DFT results

* SrAu3Ga5 (Cmcm, orthorhombic): DFT (r2SCAN) absorption of a small sphere in water (400 to 700 nm) 12 μm²/μm³, absorption of a small sphere in water (700 to 1350 nm) 3.5 μm²/μm³
* ternary skutterudite Rh2Ge3Se3, (01-12) surface plane, Se termination above 2 Ge and, on the other side, Ge termination above Ge2Se2: DFT (r2SCAN) mean surface energy 1.11 J/m², mean tensile surface stress averaged over directions 0.2 N/m
* Ag5ZnAl6 (Cmmm, orthorhombic): DFT (r2SCAN) resistivity times mean free path along worst axis 9.55 ×10⁻¹⁶ Ω m²
* AlB2-type MnB2, +3.38% shear strain between [0001] and [11-20]: DFT (LDA) density of states within about 0.4 eV of the Fermi level 0.329 states/eV per atom, largest spin moment on one atom 2.177 μB [measured: unstrained MnB2 (P6/mmm): ordered moment = 2.6 μB (powder, for Mn, neutron diffraction)]
* BiScTaO6 (P42nm, tetragonal): DFT (r2SCAN) states at the Fermi level per eV per atom of its element (Bi 6s) 0.43, states at the Fermi level per eV per atom of its element (Bi 6p) 0.018, states at the Fermi level per eV per atom of its element (Sc 3d) 0.053, states at the Fermi level per eV per atom of its element (Ta 5d) 0.14, states at the Fermi level per eV per atom of its element (O 2p) 0.17
* Ca3YPt8 (R3m, rhombohedral): DFT (r2SCAN) interband ε2 (3 eV) 12, interband ε2 (5 eV) 5.4
* PdNiGaAl (P4mm): MS0 formation energy -0.69 eV per atom
* La3Cu4Ge4 (Immm): DFT (r2SCAN) plasma frequency 3.06 eV, rms Fermi velocity 4.41 ×10⁵ m/s, resistivity times mean free path 25.0 ×10⁻¹⁶ Ω m², lowest plasma frequency 2.38 eV, highest plasma frequency 3.38 eV, resistivity times mean free path along best axis 20.3 ×10⁻¹⁶ Ω m²
* PbTiO3/SrHf0.5Ti0.5O3 on SrTiO3(001): a dielectric-dependent hybrid + spin-orbit coupling (remark: this method failed a lab check: barrier for electrons) electron barrier from the first layer into the second 0.962 eV
* CoFeTa4O12 (Cmmm): r²SCAN+U bulk over shear modulus 2.30, longitudinal sound speed 6.30 km/s, transverse sound speed 3.31 km/s, mean sound speed 3.70 km/s, Debye temperature 487 K, minimum lattice thermal conductivity 1.4 W/(m K)
* Mo2S3 (P21/m, monoclinic): PBE+U spin moment of Mo 2.13 μB
* K6BaCl8 (Fm-3m): r²SCAN+rVV10 shifted to the HSE06 gap onset of direct absorption at 10 per μm 7.29 eV, direct absorption at 589 nm 0.00 per μm, efficiency of an ideal solar cell 0.5 μm thick by direct absorption 0.0 %
* perovskite SmScO3: DFT (r2SCAN) electrons per atom (filled shells, Sm 5d) 1.2, band centre from the valence band top (filled shells, Sm 5d) -2.17 eV, electrons per atom (filled shells, Sc 3d) 1.2, band centre from the valence band top (filled shells, Sc 3d) -2.18 eV, electrons per atom (filled shells, O 2p) 4.9, band centre from the valence band top (filled shells, O 2p) -1.58 eV
* Ti3O3N2 (Cmcm, orthorhombic): DFT (r2SCAN) share of the positive part of the expansion at 300 K that modes with a negative Grüneisen parameter cancel, by r2SCAN 2 %, mean linear thermal expansion at 300 K in the full quasi-harmonic approximation by r2SCAN 6.5 10⁻⁶/K
* sulvanite Cu3NbS4 (P-43m, cubic), Nb(Cu) defect: r²SCAN with HSE06 band edges zero phonon line (electron capture at charge +1) 1.35 eV, relaxation energy (electron capture at charge +1) 0.04 eV, emission peak if radiative (electron capture at charge +1) 1.31 eV, emission width at 300 K (electron capture at charge +1) 0.10 eV
* FeVTe4 (Pmn21, orthorhombic): hybrid DFT (HSE06) calculated band gap 0.00 eV